1. CaWMnP2 (space group #119), +1% axial strain in the [100] direction: PET-OMat-S (machine-learned potential) volume 17.6 Å³/atom
2. Hf3CdHg2Ga6 (space group C2/m), at 6 GPa: r2SCAN density of states within about 0.4 eV of the Fermi level 0.285 states/eV per atom
3. Cs2CrCl4 (space group I4/mmm): r2SCAN+U+rVV10 unscreened plasma energy of free electrons 1.30 eV, least unscreened plasma energy over polarisations 0.10 eV, lowest plasmon 0.68 eV, interband onset 0.69 eV, width of clear window above plasmon 0.01 eV, sunlight absorbed by an opaque piece 91 %
4. Hg5AuCu2 (space group #139): MACE-MPA-0 (machine-learned potential) formation energy 0.23 eV/atom
5. CuInTeS (space group #9), at 300 kelvin: r2SCAN+rVV10 median free path (heat carriers) 130 nm, median speed (heat carriers) 1.9 km/s, median lifetime (heat carriers) 53 ps
6. Ce2Co15Al2 (space group R-3m): r2SCAN electrons per atom (filled shells, Al 3p) 2.5, band centre from the Fermi level (filled shells, Al 3p) -4.31 eV
7. PdS2Cl6 (space group P-1): r2SCAN+rVV10 shifted to the HSE06 gap refractive index at 589 nm (at 11° from a) 1.99, refractive index at 589 nm (at 13° from b) 2.35, refractive index at 589 nm (at 26° from c) 2.37
8. Cu3Zn (space group I4/mmm): r2SCAN magnetic moment 0.00 μB/atom
9. BaMn2O4 (space group P21/m), at 300 K: r2SCAN+U lattice thermal conductivity (a) 10 W/(m K), lattice thermal conductivity (b) 3.7 W/(m K), lattice thermal conductivity (c) 3.5 W/(m K)
10. Mn3Pd12Ag (space group #123): r2SCAN volume 15.0 Å³/atom
11. M-type LuTaO4 (space group #15), H in an interstitial position: HSE06 transition level above valence band (+1/-1) 4.14 eV, transition level below conduction band (+1/-1) 1.58 eV
12. Li2(OH)I (space group #62), interstitial I: r2SCAN with HSE06 band edges unpaired electrons (charge +1) 0.00, unpaired electrons (charge 0) 1, unpaired electrons (charge -1) 0.00
13. glassy Si0.56B0.32Mg0.12O1.72: r2SCAN+rVV10 (remark: a learned potential made the glass) electronic dielectric constant 2.27, static dielectric constant 4.65
14. Ta3Sb(PO4)6 (space group #146), electron carriers: r2SCAN with spin–orbit coupling (remark: The electrons are so heavy that they may hop rather than move in bands, which the calculation assumes) highest power factor over relaxation time (300 K) 5.0 ×10¹⁰ W/(m K² s), highest power factor over relaxation time (600 K) 4.3 ×10¹⁰ W/(m K² s), highest power factor over relaxation time (900 K) 3.6 ×10¹⁰ W/(m K² s)
15. Ti3Pt (space group #223), under 4.5 GPa pressure: SevenNet-0 (machine-learned potential) volume 15.6 Å³/atom [experimental value: Ti3Pt (Pm-3n) at ambient pressure: volume = 15.91 Å³/atom (diffraction)]
16. Ti2NbSi6 (space group #21), neutral H in an interstitial position, supercell size: 36 atoms, reference: pure elements: LDA (remark: doubtful: it includes the strain energy of another functional's geometry) formation energy -0.27 eV